According to HSE06 hybrid DFT, monoclinic K3IrCl6 (No. 14) has a calculated band gap of 3.57 eV. At the r2SCAN+rVV10 level, cubic Tl3SbSe3 (No. 198) shows a calculated band gap of 1.24 eV. According to r2SCAN meta-GGA, hexagonal Zr3RhIr2Zn3 (No. 189) has a calculated band gap of 0.00 eV. According to r2SCAN-L, tetragonal TiTa4Re5 (No. 123) has a calculated band gap of 0.00 eV. According to DFT (PBEsol), monoclinic Ba3In2P4 (No. 12) (remark: doubtful: the gap is so narrow that the bands may be crossed or inverted) has a calculated band gap of 0.10 eV. According to HSEsol, rhombohedral RbMoBr6 (No. 166) has a calculated band gap of 0.95 eV. At the r2SCAN meta-GGA level, tetragonal KNiO2 (No. 122) shows a calculated band gap of 1.13 eV. According to HSE06 hybrid DFT, rhombohedral Ba4ZrTi3O12 (No. 166) has a calculated band gap of 3.64 eV. At the DFT-LDA level, hexagonal CdSnSSe (No. 186) shows a calculated band gap of 0.49 eV. At the r2SCAN+rVV10 level, the (100) surface of orthorhombic cesium tetrachloroaluminate (No. 62) (11.6 Å thin film) shows a calculated band gap of 6.09 eV. According to DFT-LDA, orthorhombic Ba2PdO4 (No. 65) (remark: doubtful: the gap is so narrow that the bands may be crossed or inverted) has a calculated band gap of 0.05 eV. According to WC, tetragonal Zr4PtCu (No. 97) has a calculated band gap of 0.00 eV. At the PBE0 level, kesterite-type copper zinc germanium selenide shows a calculated band gap of 1.78 eV. In the lab, it shows a band gap of 1.38 eV (powder, diffuse reflectance). According to HSE06 hybrid DFT, trigonal PbMnOsO6 (No. 163) has a calculated band gap of 0.42 eV. According to DFT (PBEsol), hexagonal Zr5TiN6 (No. 187) has a calculated band gap of 0.00 eV. According to GW (G₀W₀@r2SCAN), monoclinic Sn2PtS6 (No. 12) has a calculated band gap of 2.22 eV.